Computed values

r2SCAN predicts that Ag2CdSnS2Se2 (Fmm2, #42) has a lattice constant a of 8.201 Å, a lattice constant b of 8.413 Å, a lattice constant c of 12.16 Å, a density of 5.293 g/cm³ and a mean distance to the nearest neighbour of 2.506 Å.
HSE06 gives Zn3In2Se6 (R3, #146) (+0.75% uniaxial strain along [11-20]) a lattice constant a of 7.035 Å, a lattice constant c of 20.00 Å, a density of 5.200 g/cm³, a mean distance to the nearest neighbour of 2.485 Å, a shortest distance from Se to its first shell of neighbours of 2.408 Å and a longest distance from Se to its first shell of neighbours of 2.639 Å.
PBEsol gives antiperovskite Sr3NSb (Pm-3m, #221) a lattice constant a of 5.142 Å, a density of 4.868 g/cm³, a mean distance to the nearest neighbour of 2.784 Å and a mean distance from Sb to its 12 nearest neighbours of 3.636 Å. In the lab, Sr3NSb (Pm-3m) shows a = 5.173 Å (cubic antiperovskite).
r2SCAN gives Pt on the Cu site (next to 7 Cu, 2 Ni and 3 Zn) in NiCu7Zn4 (P-1, #2) (1 in 14) a lattice constant a of 4.516 Å, a lattice constant b of 5.139 Å, a lattice constant c of 6.799 Å, a mean distance from the doped site to its 12 nearest neighbours of 2.608 Å and a change in volume per atom of 1.590 %.
r2SCAN gives Mg2Zn4SSe5 (P3m1, #156) a lattice constant a of 4.028 Å and a lattice constant c of 19.92 Å.
r2SCAN+D3 gives V2CAs (P63/mmc) a lattice constant a of 3.092 Å and a lattice constant c of 11.193 Å. In experiments on V2CAs (P63/mmc), a = 3.111, c = 11.39 Å (293 K, powder XRD).
HSE06 gives ordered In0.6Al0.2Ga0.2P0.2As0.8 (C2, #5) a lattice constant a of 5.867 Å, a lattice constant b of 29.54 Å, a lattice constant c of 5.867 Å, a density of 5.042 g/cm³, a mean distance to the nearest neighbour of 2.514 Å and a β of the conventional cell of 90.14 °.
r2SCAN gives double perovskite LiLa2RuO6 (+2.4% biaxial strain in the (001) plane) a lattice constant a of 5.678 Å, a lattice constant b of 5.783 Å, a lattice constant c of 9.563 Å, a density of 6.329 g/cm³, a mean distance to the nearest neighbour of 2.063 Å and a shortest distance from La to its first shell of neighbours of 2.431 Å. As measured, LiLa2RuO6 (P21/c) has a = 5.553, b = 5.601 Å (295 K, powder X-ray diffraction, on the paper's own axes).
r2SCAN gives Zr3RhGa5 (P-62m, #189) a lattice constant a of 6.642 Å, a lattice constant c of 4.048 Å, a density of 7.786 g/cm³ and a mean distance to the nearest neighbour of 2.622 Å.
r2SCAN+D3(BJ) predicts that 1T-TiTe2 (P-3m1) has a lattice constant a of 3.779 Å, a lattice constant c of 6.541 Å, a density of 6.220 g/cm³, a mean distance to the nearest neighbour of 2.762 Å and a shortest distance from Ti to another atom of 2.762 Å. When it is measured, a = 3.76 Å (hexagonal) and the density is 6.26 g/cm³ (CdI2 type, X-ray diffraction).
HSE06+D3 gives carbon diselenide (CSe2) (Cmce, #64) (at 6 GPa) (remark: doubtful: two programs disagree under rVV10) a lattice constant a of 5.668 Å and a lattice constant b of 5.182 Å.
PBEsol predicts that TmMn2Ge2 (I4/mmm, #139) has a lattice constant a of 3.881 Å, a lattice constant c of 10.69 Å, a density of 8.750 g/cm³ and a mean distance to the nearest neighbour of 2.518 Å. Experimentally, it has a = 3.954, c = 10.823 Å (polycrystal, 300 K, powder X-ray diffraction).
HSE06 gives ordered Cd0.25Hg0.25Zn0.5S0.75Se0.25 (Cm, #8) a lattice constant a of 14.98 Å, a lattice constant b of 4.042 Å, a lattice constant c of 7.031 Å, a density of 5.458 g/cm³, a mean distance to the nearest neighbour of 2.418 Å and a β of the conventional cell of 117.8 °.
r2SCAN gives PtCu6In (P-6m2, #187) (at 10 GPa) a lattice constant a of 5.209 Å, a lattice constant c of 4.225 Å, a density of 11.56 g/cm³, a mean distance to the nearest neighbour of 2.538 Å, a shortest distance from Cu to its first shell of neighbours of 2.483 Å and a longest distance from Cu to its first shell of neighbours of 2.726 Å.
r2SCAN predicts that Ba2Au2Sn (Immm) has a lattice constant a of 4.836 Å, a lattice constant b of 6.572 Å, a lattice constant c of 9.604 Å, a density of 8.566 g/cm³, a mean distance to the nearest neighbour of 3.119 Å and a shortest distance from Ba to its first shell of neighbours of 3.384 Å.
r2SCAN gives HfNb2P (Cmcm, #63) (+4.5% biaxial strain in the (001) plane) a lattice constant a of 3.662 Å, a lattice constant b of 10.34 Å, a lattice constant c of 7.758 Å, a density of 8.940 g/cm³, a mean distance to the nearest neighbour of 2.643 Å and a shortest distance from Nb to its first shell of neighbours of 2.570 Å.
PBEsol predicts that MgLa3Y2 (P4/mmm) (-1.5% uniaxial strain along [110]) has a lattice constant a of 3.608 Å, a lattice constant c of 14.64 Å, a density of 5.391 g/cm³, a mean distance to the nearest neighbour of 3.487 Å, a shortest distance from Mg to its first shell of neighbours of 3.415 Å and a longest distance from Mg to its first shell of neighbours of 3.608 Å.
r2SCAN predicts that Mo on the Ta site in TaIr2Cu (P4/mmm, #123) (1 in 8) has a lattice constant a of 3.987 Å, a lattice constant c of 3.600 Å, a mean distance from the doped site to its 12 nearest neighbours of 2.714 Å and a change in volume per atom of -0.309 %.
r2SCAN predicts that Hf on the Y site in Sr2YSbO6 (R-3, #148) (25% Hf) has a lattice constant a of 5.860 Å, a lattice constant c of 14.19 Å, a mean distance from the doped site to its 6 nearest neighbours of 2.089 Å and a change in volume per atom of -0.219 %.
r2SCAN gives Cu substituting for Li in LiYW2O8 (P2/c) (1 in 4) a lattice constant a of 4.977 Å, a lattice constant b of 5.889 Å, a lattice constant c of 10.89 Å, a mean distance from the doped site to its 4 nearest neighbours of 2.061 Å and a change in volume per atom of 0.082 %.
revPBE+D3 predicts that K2EuGeSe5 (P2_1/c, #14) has a lattice constant a of 11.760 Å, a lattice constant b of 9.801 Å, a lattice constant c of 8.696 Å and a cell angle β of 90.25 degrees.
HSE06 predicts that bismuth oxysulfide (Bi2O2S) (Pnnm, #58) (at 3 GPa) (remark: doubtful: the cell's symmetry or starting geometry may have kept it from a lower structure) has a lattice constant a of 3.790 Å, a lattice constant b of 11.81 Å, a lattice constant c of 3.790 Å, a density of 9.433 g/cm³, a mean distance to the nearest neighbour of 2.456 Å and a shortest distance from S to its first shell of neighbours of 3.159 Å. As measured, Bi2O2S (Pnnm) has a = 3.874 Å (X-ray diffraction, on the paper's own axes).
r2SCAN predicts that PtCo2Ni9 (P4/mmm, #123) (at 4 GPa) has a lattice constant a of 3.553 Å, a lattice constant c of 10.33 Å, a density of 10.71 g/cm³, a mean distance to the nearest neighbour of 2.441 Å and a mean distance from the Pt site to its 12 nearest neighbours of 2.542 Å.
r2SCAN0 gives ottemannite tin sesquisulfide (Pnma, #62) a lattice constant a of 9.161 Å, a lattice constant b of 3.727 Å and a lattice constant c of 14.575 Å. As measured, it has a = 8.878, b = 3.751, c = 14.02 Å (diffraction, on the paper's own axes).
r2SCAN predicts that Te on the As site (6-fold site) in tungsten diarsenide (WAs2) (C2/m, #12) (1 in 24) has a lattice constant a of 9.142 Å, a lattice constant b of 3.378 Å, a lattice constant c of 7.717 Å, a mean distance from the doped site to its 6 nearest neighbours of 2.740 Å and a change in volume per atom of 1.595 %.
r2SCAN predicts that MgCdZnS3 (P3m1, #156) has a lattice constant a of 3.978 Å, a lattice constant c of 9.835 Å, a density of 3.675 g/cm³, a mean distance to the nearest neighbour of 2.408 Å, a shortest distance from Cd to its first shell of neighbours of 2.511 Å and a longest distance from Cd to its first shell of neighbours of 2.535 Å.
HSE06 gives CaMg2S3 (P-3m1) a lattice constant a of 3.789 Å, a lattice constant c of 9.291 Å, a density of 2.657 g/cm³, a mean distance to the nearest neighbour of 2.651 Å and a mean distance from S to its 6 nearest neighbours of 2.682 Å.
r2SCAN gives Y4RuNi3 (I4/mmm) (+0.75% biaxial strain in the (001) plane) a lattice constant a of 4.807 Å, a lattice constant c of 26.88 Å, a density of 6.768 g/cm³, a mean distance to the nearest neighbour of 2.922 Å, a shortest distance from Ni to its first shell of neighbours of 2.913 Å and a longest distance from Ni to its first shell of neighbours of 2.946 Å.
r2SCAN predicts that Sc3GaN4 (C2/m) has a lattice constant a of 10.35 Å, a lattice constant b of 3.135 Å and a lattice constant c of 5.457 Å.
HSE06 gives lithium superoxide (LiO2) (P2_1/c, #14) a lattice constant a of 4.538 Å, a lattice constant b of 4.758 Å, a lattice constant c of 6.601 Å, a density of 2.166 g/cm³, a mean distance to the nearest neighbour of 1.521 Å and a β of the conventional cell of 123.1 °.
B3LYP gives CsErZnTe3 (Cmcm, #63) a lattice constant a of 4.500 Å, a lattice constant b of 17.598 Å and a lattice constant c of 11.888 Å. Experiment gives it a = 4.36, b = 16.706, c = 11.534 Å (153 K, diffraction, on the paper's own axes).
HSE06 predicts that ordered CdS0.25Se0.5Te0.25 (Amm2, #38) (at 8 GPa) has a lattice constant a of 4.192 Å, a lattice constant b of 8.388 Å, a lattice constant c of 11.90 Å, a density of 6.089 g/cm³, a mean distance to the nearest neighbour of 2.528 Å and a shortest distance from Se to its first shell of neighbours of 2.540 Å.